Ti2Ta2Nb3 (space group C2/m) was studied in r2SCAN, where its formation energy from the elements equals 0.05 eV atom⁻¹.
Within r2SCAN, Ni3In2Se2 (space group R-3m) is found to have a formation energy from the elements of -0.36 eV atom⁻¹.
TaNbS (space group P4mm) (1 + 1 superlattice) was studied in HSE06+D3(BJ), where its formation energy from the elements equals -0.86 eV atom⁻¹.
tetragonal NbCu3 (space group P4/nmm) was studied in r2SCAN+SOC, where its formation energy from the elements equals 0.04 eV atom⁻¹.
monoclinic Lu4Sc2C3S3 (space group C2/c) was studied in r2SCAN, where its formation energy from the elements equals -1.53 eV atom⁻¹.
Within r2SCAN+rVV10, perovskite barium zirconium trisulfide (space group Pnma) is found to have a formation energy from the elements of -2.16 eV atom⁻¹.
Within HSE06, Cs2CaPbBr6 (space group Fm-3m) is found to have a formation energy from the elements of -1.82 eV atom⁻¹.
Within r2SCAN+U, trigonal LaYNpO6 (space group P-31c) is found to have a formation energy from the elements of -3.48 eV atom⁻¹.
Within PBEsol, cubic GeTiO3 is found to have a formation energy from the elements of -2.05 eV atom⁻¹.
Within r2SCAN+rVV10, Zn3In2Se6 (space group R3) is found to have a formation energy from the elements of -0.75 eV atom⁻¹.
monoclinic Ba2In2Bi2Sb (space group C2/m) was studied in r2SCAN+rVV10, where its formation energy from the elements equals -0.65 eV atom⁻¹.
tetragonal Mn3B2 (space group P4/mbm) was studied in r2SCAN, where its formation energy from the elements equals -0.30 eV atom⁻¹.
Within r2SCAN, orthorhombic CaNiGe2 (space group Cmcm) is found to have a formation energy from the elements of -0.57 eV atom⁻¹.
Within r2SCAN, CrFeRh (space group I4mm) is found to have a formation energy from the elements of -0.02 eV atom⁻¹.
trigonal Sc3GaCN (space group P-3m1) was studied in r2SCAN, where its formation energy from the elements equals -1.07 eV atom⁻¹.
KRb3Br4F4 (space group Amm2) was studied in r2SCAN+D3(BJ)-ATM (remark: doubtful: it includes the strain energy of another functional's geometry), where its formation energy from the elements equals -2.07 eV atom⁻¹.
trigonal Ba3CaRu2S9 (space group P-3m1) was studied in OFR2, where its formation energy from the elements equals -1.19 eV atom⁻¹.
Within PBEsol, orthorhombic CuIr3 (space group Cmmm) is found to have a formation energy from the elements of 0.16 eV atom⁻¹.
rhombohedral KBOC (space group R3m) was studied in HSE06, where its formation energy from the elements equals -2.48 eV atom⁻¹.
tetragonal FeNiGa2 (space group P4/mmm) was studied in SevenNet-0 (machine-learned potential), where its formation energy from the elements equals -0.27 eV atom⁻¹.
Within r2SCAN, trigonal Nd2H2SeS (space group P-3m1) is found to have a formation energy from the elements of -1.72 eV atom⁻¹.
tetragonal Rb2MgSiSe4 (space group I-42m) was studied in HSE06, where its formation energy from the elements equals -1.14 eV atom⁻¹.
Zr7Cr (space group Cmmm) was studied in HSE06, where its formation energy from the elements equals 0.22 eV atom⁻¹.
As measured, NbNi3 (Pmmn) has a formation enthalpy of -130 kJ/mol (by calorimetry). orthorhombic NbNi3 (space group Pmmn) was studied in r2SCAN-L, where its formation energy from the elements equals -0.28 eV atom⁻¹.
Within r2SCAN+rVV10, monoclinic Rb2PmBiS4 (space group P2/m) is found to have a formation energy from the elements of -1.54 eV atom⁻¹.
tetragonal ZnNi3O4 (space group P4/mmm) was studied in r2SCAN+U, where its formation energy from the elements equals -1.32 eV atom⁻¹.
Within r2SCAN, rhombohedral CaPt2Ga (space group R-3m) is found to have a formation energy from the elements of -1.01 eV atom⁻¹.
Within TPSS, cubic CaScZnGa (space group F-43m) is found to have a formation energy from the elements of -0.36 eV atom⁻¹.
rhombohedral Sr3Cr2O8 (space group R-3m) was studied in LDA, where its formation energy from the elements equals -2.80 eV atom⁻¹.
Within MS2, NiAu2Sn2 (space group P-6m2) (remark: doubtful: it includes the strain energy of another functional's geometry) is found to have a formation energy from the elements of -0.18 eV atom⁻¹.
Within r2SCAN+U, triclinic Lu2Cu(SO4)2(TeO3)2 (space group P-1) is found to have a formation energy from the elements of -2.06 eV atom⁻¹.
ScIrFeGa (space group F-43m) was studied in BEEF-vdW, where its formation energy from the elements equals -0.46 eV atom⁻¹.